monoclinic Cd2CaBr6 (#12) by r2SCAN+rVV10 -> average Bader charge of Ca 1.55 e, average Bader charge of Cd 1.08 e, average Bader charge of Br -0.62 e
monoclinic Sc4SiTe (#15) by r²SCAN -> number of 5p electrons per tellurium atom in filled states 4.5, occupied Te 5p band centre relative to E_F -4.65 eV
tetragonal AlCu2Y3 (#123) by r²SCAN -> formation enthalpy -0.3 eV per atom
α′-Ga2S3 (#9), mobile electrons by r2SCAN with spin–orbit coupling -> thermopower at 900 K for a doping level of 1e+18 cm⁻³ -508 μV K⁻¹, thermopower at 900 K for a doping level of 1e+19 cm⁻³ -315 μV K⁻¹, thermopower at 900 K for a doping level of 1e+20 cm⁻³ -163 μV K⁻¹, thermopower at 900 K for a doping level of 1e+21 cm⁻³ -118 μV K⁻¹
tetragonal In5As4P (#82) by r2SCAN+rVV10 -> volume 28 A^3/atom
orthorhombic Hg3S2 (#43) by HSE06 -> theoretical minimum direct band gap 2.04 eV, theoretical band gap with SOC 1.98 eV, theoretical direct band gap with SOC 1.98 eV
triclinic C11H11NO3S2 (#2) by r2SCAN+rVV10 -> principal component of the electric field gradient at the nitrogen site -2.49 ×10²¹ V/m², (V_xx − V_yy)/V_zz at the N site 0.13, absolute value of the nuclear quadrupole coupling constant of nitrogen 1.23 MHz, max. NQR freq. (N) 0.964 MHz
MgSc2Ge2 (P4/mbm), neutral C interstitial, 30-atom cell by v2-sregTM -> density of states within about 0.4 eV of the Fermi energy 0.361 states/eV per atom
I-42d ZnSiAs2(110) on Fm-3m KBr(100) by r2SCAN+rVV10 -> work of separation 0.229 J m⁻², closest atomic contact across the interface 2.38 Å, interface dipole 1.19 eV
rock-salt SrSe (Fm-3m), (110) surface, ending in half a plane of SrSe over SrSe, from the bulk band edges by HSE06 -> surface EA 2.0 eV; vs experiment: SrSe (Fm-3m): surface electron affinity = 1.77 eV (temperature dependence of conductivity and thermionic emission)
monoclinic Hf2TeS6 (#12), Ni_Hf defect, Δμ at the growth limit of lowest defect ΔH_f by r2SCAN+rVV10 with HSE06 band edges -> formation energy with the Fermi level at midgap 1.02 eV
K2CrOCl5 (Cm) by HSE06 -> lowest optical-branch frequency at the BZ center (negative for an imaginary mode) -30.55 1/cm
orthorhombic ReTm2C2 (#62) by r²SCAN -> density of states at the Fermi level with spin-orbit coupling 0.36 per eV per atom
Sr3V2O8 (R-3m) by r²SCAN -> formation enthalpy -3.1 eV per atom
trigonal Cu2ZnBaP2 (#164) by mTASK -> theoretical smallest valence-to-conduction band gap at the same k-point 1.093 eV
Ca2IrO4 (P-62m) by r²SCAN -> theoretical band gap 0.0 eV